| Crystal | Symmetry | System | experimental value | Functional | Remark | Computed bandgap [eV] |
|---|---|---|---|---|---|---|
| VSi2O6 | C2/c | (001) surface, t_film = 10.0 Å | - | hybrid DFT (HSE06) | doubtful: the run may have ended in a false, metastable or unconverged electronic or spin state | 0.00 |
| Mn2SeBr2 | R-3m | - | - | r²SCAN+rVV10 | - | 2.21 |
| Ba2PaIrO6 | Fm-3m | - | - | hybrid DFT (HSE06) | - | 3.15 |
| CsYZnSe3 | Cmcm | on the r2SCAN+rVV10 structure | band gap 2.29 eV ((001) face, optical) | hybrid DFT (HSE06) | - | 3.06 |
| ordered Hf1.5Ti0.5N | Amm2 | - | - | hybrid DFT (HSE06) | - | 0.00 |
| delta-dinickel silicide | - | -2.25% biaxial strain parallel to (100) | unstrained Ni2Si (Pnma): band gap 0 eV (metallic, no gap) | hybrid DFT (HSE06) | - | 0.00 |
| ordered LiIn0.5Ga0.5Te2 | I-4 | - | - | DD-r²SCANH | - | 2.83 |
| Ba4Tl3InSb4 | Cm | - | - | AK13 | - | 1.41 |